Formula  Symmetry  Case  Method  Remark  Result  observed
Mn4ZnGaC2  P-6m2  -  MACE-MPA-0 (machine-learned potential)  -  Voigt–Reuss–Hill shear modulus 84.48 GPa; E_VRH 205.5 GPa; single-crystal elastic constant C11 250.2 GPa; single-crystal elastic constant C12 67.08 GPa; single-crystal elastic constant C13 66.34 GPa; single-crystal elastic constant C33 194.2 GPa  -
wurtzite beryllium oxide  P63mc, hexagonal  -  PET-OMAD-S (machine-learned potential)  -  Voigt–Reuss–Hill shear modulus 143.3 GPa; E_VRH 350.1 GPa; single-crystal elastic constant C11 413.9 GPa; single-crystal elastic constant C12 125.4 GPa; single-crystal elastic constant C13 82.30 GPa; single-crystal elastic constant C33 476.7 GPa  shear modulus 161.8 GPa (bromellite, ultrasonic), Young's modulus 310 GPa (ceramic, 98% BeO), C11 470 GPa (bromellite, 298 K), C12 126.5 GPa (single crystal, 300 K), C13 88 GPa (bromellite), C33 491.6 GPa (bromellite, single crystal)
CsNa2Au3  P4/mmm  -  PET-OMat-S (machine-learned potential)  -  Voigt–Reuss–Hill shear modulus 10.21 GPa; E_VRH 25.97 GPa; single-crystal elastic constant C11 26.25 GPa; single-crystal elastic constant C12 15.03 GPa; single-crystal elastic constant C13 10.70 GPa; single-crystal elastic constant C33 48.77 GPa  -
TiNbIr2SiGe  P-6m2  2 + 2 superlattice  PBEsol  -  Voigt–Reuss–Hill shear modulus 96.21 GPa; E_VRH 253.9 GPa; single-crystal elastic constant C11 416.7 GPa; single-crystal elastic constant C12 248.9 GPa; single-crystal elastic constant C13 102.6 GPa; single-crystal elastic constant C33 396.7 GPa  -
Ag2TeF6  P-31m  -  SevenNet-l3i5+D3(BJ) (machine-learned potential)  doubtful: the cell is unstable against strain in DFT  Voigt–Reuss–Hill shear modulus 3.84 GPa; E_VRH 11.18 GPa; single-crystal elastic constant C11 48.24 GPa; single-crystal elastic constant C12 39.08 GPa; single-crystal elastic constant C13 52.51 GPa; single-crystal elastic constant C33 72.20 GPa  -
magnesium tantalate  C2/m, monoclinic  -  CHGNet 0.3.0+D3(BJ) (machine-learned potential)  -  Voigt–Reuss–Hill shear modulus 37.66 GPa; E_VRH 101.8 GPa; ν (Hill average) 0.352; polycrystalline longitudinal sound velocity 4.805 km/s; shear sound speed (polycrystalline) 2.298 km/s; θD from the mean sound velocity 331.7 K  -
W3MoCo2  Fmm2  -  PET-OMat-S (machine-learned potential)  -  Voigt–Reuss–Hill shear modulus 109.1 GPa; E_VRH 287.8 GPa; ν (Hill average) 0.319; polycrystalline longitudinal sound velocity 5.237 km/s; shear sound speed (polycrystalline) 2.698 km/s; θD from the mean sound velocity 372.0 K  -
Zr2RhNiCu2Al2  P-4m2, tetragonal  -  PET-OMat-S (machine-learned potential)  doubtful: the cell is unstable against strain in DFT  Voigt–Reuss–Hill shear modulus 29.23 GPa; E_VRH 82.07 GPa; single-crystal elastic constant C11 185.4 GPa; single-crystal elastic constant C12 111.7 GPa; single-crystal elastic constant C13 128.9 GPa; single-crystal elastic constant C33 173.2 GPa  -
Hf3TeSe2H3I3  Cm, monoclinic  -  SevenNet-l3i5+D3(BJ) (machine-learned potential)  -  Voigt–Reuss–Hill shear modulus 28.14 GPa; E_VRH 73.95 GPa; maximum phonon frequency at Γ (simulation cell) 1658 cm-1; alloy formation enthalpy from the R3m parent compounds HfTeHI and HfSeHI -1.688 meV per atom; ν (Hill average) 0.314  -
MgTaPd6  P4/mmm, tetragonal  -  SevenNet-0 (machine-learned potential)  -  Voigt–Reuss–Hill shear modulus 41.34 GPa; E_VRH 113.2 GPa; single-crystal elastic constant C11 186.0 GPa; single-crystal elastic constant C12 123.2 GPa; single-crystal elastic constant C13 124.1 GPa; single-crystal elastic constant C33 178.9 GPa  -
Sr2Cu2GaGe3  Amm2, orthorhombic  -  PET-OMAD-S (machine-learned potential)  -  Voigt–Reuss–Hill shear modulus 33.46 GPa; E_VRH 84.62 GPa; ν (Hill average) 0.265; polycrystalline longitudinal sound velocity 4.155 km/s; shear sound speed (polycrystalline) 2.351 km/s; θD from the mean sound velocity 285.7 K  -
In7PSb6  I-4m2, tetragonal  -  PBEsol  -  Voigt–Reuss–Hill shear modulus 21.16 GPa; E_VRH 54.88 GPa; single-crystal elastic constant C11 77.58 GPa; single-crystal elastic constant C12 22.96 GPa; single-crystal elastic constant C13 35.55 GPa; single-crystal elastic constant C33 62.43 GPa  -